First-principles data

Formula & Symmetry & System & Functional & Remark & Result & measured \\
\hline
orthorhombic magnesium aluminum sulfide (MgAl2S4) & Pnma, no. 62 & magnesium-site europium & r2SCAN with HSE06 band edges & - & number of unpaired electrons in the +1 charge state 6; number of unpaired electrons in the 0 charge state 7 & - \\
orthorhombic lanthanum copper oxide (La3CuO) & Pnma, no. 62 & - & r²SCAN & - & formation energy -1.3 eV atom⁻¹ & - \\
monoclinic potassium sodium copper arsenide (KNa3Cu2As2) & Pm, no. 6 & - & r²SCAN & - & hole effective mass along the b axis 0.38 m0; m_h* (⊥ ab plane) 1.6 m0; hole mass along the a-axis 3.9 m0 & - \\
tetragonal cesium iron selenide (Cs3FeSe4) & I4/mmm, no. 139 & - & PBEsol+SOC & not the ground state & net magnetic moment μ 0.5 Bohr magnetons per atom & - \\
tetragonal Sc-Ag-Zn compound Sc3AgZn2 & P4/mmm, no. 123 & (001) face, outermost layer Ag, subsurface Sc & r²SCAN & - & work function φ 4.2 eV & - \\
orthorhombic yttrium tungsten boride (YWB4) & Pbam, no. 55 & (010) face, outermost layer B, subsurface B and Y, from the bulk band edges & HSE & - & surface EA 4.2 eV & - \\
YMg4S5 & I4/mmm & - & r²SCAN & - & resistivity × MFP, worst axis 771 ×10⁻¹⁶ Ω m² & - \\
rock-salt YbS & Fm-3m & - & GGA-PBE & - & mean atomic volume 22 Å3/atom & volume 22.87 Å³/atom (diffraction) \\
orthorhombic indium hafnium oxide (In2HfO5) & Pnma, no. 62 & - & r²SCAN & - & C11 227 GPa; C12 140 GPa; C13 96.2 GPa; C22 244 GPa; C23 121 GPa; C33 266 GPa & - \\
orthorhombic LaO3Y & - & - & a search for surface states (r2SCAN) & may differ on a face or cut of like energy & calculated energy depth to which empty surface states extend into the bandgap 0.99 eV; calculated band gap narrowing due to occupied surface states 0.38 eV; calculated total extent of surface states into the band gap 1.38 eV & - \\
orthorhombic F3O2Rb2V & Pnma, no. 62 & - & r²SCAN & - & mean atomic volume 16 Å3/atom & - \\
monoclinic AgBiCuK4Sb & Cm, no. 8 & ε_[001] = +1%, uniaxial & HSE & - & calculated lowest direct band-gap energy E_dir 1.792 eV & - \\
tetragonal plutonium hydride (Pu2H5) & I4_1/amd, no. 141 & - & r²SCAN & - & formation energy -0.6 eV atom⁻¹ & - \\
Mg4NF5 & C2/m & - & HSE & - & calculated direct band gap 3.59 eV; calculated electronic band gap E_g with SOC included 3.59 eV & - \\
orthorhombic barium gadolinium cadmium sulfide (Ba4Gd2Cd3S10) & Cmc2_1, no. 36 & - & r2SCAN+rVV10 & - & cadmium 4d band centre (filled states only, valence band top at zero) -7.76 eV; sulfur 3p occupation number per atom 5.2; sulfur 3p band centre (filled states only, valence band top at zero) -1.60 eV & - \\
tetragonal F2Ge2MnTe2 & P-4m2, no. 115 & - & r²SCAN & - & AFM–PM transition temperature T_N 150 K; magnetic transition temperature (MFA) 325 K; Weiss constant θ -418 K; energy width of the spin-wave spectrum 34 meV; fastest spin-wave speed 15 km s⁻¹; smallest spin wave velocity 3.7 km s⁻¹ & - \\
a-Si0.71Ca0.29O0.44N0.85 & - & - & r2SCAN+rVV10 & a learned potential made the glass; this method failed its lab check; its conductivities tend to be low & Allen–Feldman thermal conductivity κ_AF at T = 100 K 0.433 W/(m K); Allen–Feldman thermal conductivity κ_AF at T = 150 K 0.642 W/(m K); Allen–Feldman thermal conductivity κ_AF at T = 200 K 0.794 W/(m K); Allen–Feldman thermal conductivity κ_AF at T = 250 K 0.904 W/(m K); Allen–Feldman thermal conductivity κ_AF at T = 400 K 1.10 W/(m K); Allen–Feldman thermal conductivity κ_AF at T = 500 K 1.16 W/(m K) & - \\
cubic Ru-Pd compound RuPd7 & Fm-3m, no. 225 & - & r²SCAN & - & electric field gradient V_zz at Ru 1.13 ×10²¹ V/m²; η of the EFG at Ru 0.00; Ru quadrupolar coupling constant C_Q (absolute value) 12.6 MHz; maximum ruthenium nuclear quadrupole resonance (NQR) frequency 3.78 MHz & - \\
bixbyite In2O3 & Ia-3, no. 206 & pair made of indium-site zinc and indium-site zinc & r²SCAN & - & metastable transition level ε(0/-) measured from the VBM 0.81 eV; metastable transition level ε(-/2-) measured from the VBM 1.02 eV & - \\
rhombohedral potassium samarium sulfide (KSmS2) & R-3m, no. 166 & evaluated at temperature T = 600 K & r2SCAN+rVV10 & - & v_median of heat carriers along the axis of smallest κ 1.7 km s⁻¹; median phonon lifetime (heat-carrying modes, minimum-κ direction) 13 ps & - \\
hexagonal barium gallium nitride (Ba3GaN3) & P6_3/m, no. 176 & evaluated at temperature T = 300 K & r²SCAN & - & median mean free path of heat-carrying phonons 22 nm; median phonon group velocity (heat-carrying modes) 1.9 km s⁻¹; τ_median of heat-conducting phonons 13 ps & - \\
monoclinic La4PtSe2Te & P2/m, no. 10 & - & r2SCAN+rVV10 & - & real part of the relative permittivity at 633 nm 0.67; absorptive part ε_2 of the complex permittivity for 633 nm light 4.0 & - \\
orthorhombic BiSbSe3 & - & bismuth-site lead, under the most favorable growth conditions for the defect & r2SCAN+rVV10 with HSE06 band edges & - & formation energy at the VBM for charge state +1 0.15 eV; formation energy at the VBM for charge state -1 0.82 eV & - \\
monoclinic titanium cobalt rhodium antimonide (Ti2CoRhSb2) & Pm, no. 6 & - & r²SCAN & - & electron effective mass m_n* (density of states) 2.5 m0; 300 K effective density of conduction-band states N_C 9.8e+19 cm⁻³; energy of the next conduction band above the lowest one 0.15 eV; effective mass of holes 1.4 m0; DOS effective mass m*_DOS (holes) 2.2 m0; 300 K effective density of valence-band states N_V 7.9e+19 cm⁻³ & - \\
hexagonal Ca2GeSiZn2 & P-6m2, no. 187 & (11-20) face, 4.2 Å slab & HSEsol & doubtful: it includes the strain energy of another functional's geometry & E_surf 1.1 J/m^2 & - \\
trigonal C2NV6 & P-31m, no. 162 & (10-10) face, outermost layer V2N, subsurface V2C & r²SCAN & - & work function φ 3.5 eV & - \\
monoclinic GeS & P2_1/m, no. 11 & germanium-site lithium & HSE & The perfect crystal gains by a distortion that a defect or a carrier set off in another calculation, so it is probably unstable at 0 K, and these numbers are for the undistorted form & transition level ε(0/-) measured from the VBM 0.00 eV; transition level ε(0/-) measured down from the CBM 0.47 eV & - \\
cubic AsCa3N & Pm-3m, no. 221 & - & HSE & - & electronic dielectric constant 7.44; index of refraction 2.73; birefringence Δn 0.000; sub-bandgap reflectance 0.215; optical polarizability 17.3 Å³ per formula unit & - \\
tetragonal barium lanthanum iron oxide (Ba2LaFe3O8) & P4/mmm, no. 123 & - & r2SCAN+U & - & net magnetic moment μ 0.0 Bohr magnetons per atom & - \\
cubic tantalum iron cobalt silicide (TaFeCoSi) & F-43m, no. 216 & - & HSE & - & mean atomic volume 12 Å3/atom & - \\
orthorhombic Mg-Ni-Ir compound MgNiIr & Imma, no. 74 & - & r²SCAN & - & mean Bader basin volume V_Bader of Mg 5.6 Å3; mean Bader basin volume V_Bader of Ni 14.0 Å3; mean Bader basin volume V_Bader of Ir 23.8 Å3 & - \\
orthorhombic Co-Pt-Al compound CoPtAl2 & Pmc2_1, no. 26 & constrained to the CoCuAl2 lattice & HISS & - & calculated bandgap 0.0 eV & - \\